First-principles data

cubic Zn₇Hf₉ in #221 by r2SCAN -> rigidity modulus 47 GPa, E-modulus 124 GPa
tetragonal Fe₃MnSi₈ in #123 by r2SCAN -> average Bader volume of Mn 10.6 Å³, average Bader volume of Fe 11.3 Å³, average Bader volume of Si 13.0 Å³
monoclinic PdNiFe in #12 by HSE06 -> computed bandgap 0.0 eV
orthorhombic Zr₂Hf₃Mg₂ in #65 by r2SCAN -> computed bandgap 0.0 eV
trigonal IrPdFeO₆ in #163 by HSE06 -> computed bandgap 0.0 eV
orthorhombic PtSnS₄ in #74 by r2SCAN (remark: without LO-TO splitting) -> highest Γ-point phonon frequency 345 cm^-1
cubic calcium ferrate(IV) (CaFeO₃) in #221, with the lattice vectors of BaFeO₃ by LDA (VWN) -> DOS near E_F (about ±0.2 eV) 0.246 states/eV per atom, degree of spin polarisation around E_F -25.43 %, max. atomic spin moment m_s 2.870 μB [expt.: CaFeO3 (Pnma): ordered moment 3.5 μB (for Fe, the larger of two Fe moments, in a spiral model, at 15 K, by neutron diffraction, on a powder)]
amorphous La₃₁.₆Mg₁₀.₅O₅₇.₉ by r2SCAN+rVV10 (remark: a learned potential made the glass) -> dielectric constant (electronic part) 4.07, ε(0) 25.3
hexagonal MgNaBr₃ in #188 by r2SCAN+rVV10 shifted to the HSE06 gap -> n_o(589 nm) 1.80, index of refraction along c at a wavelength of 589 nm 1.82
orthorhombic Ga₃ZnMn₄ in #47 by r2SCAN -> density ρ 7.24 g/cm3
La2SeSF2 in P4mm by r2SCAN (remark: signs depend on the cell's orientation) -> second harmonic generation (SHG) coefficient d31 2.29 pm/V, second harmonic generation (SHG) coefficient d33 -0.46 pm/V
hexagonal In₃PdRh₂Mg₃ in #189 by HSE06 -> lowest ω_opt(Γ) (< 0 if imaginary) 82.75 cm^-1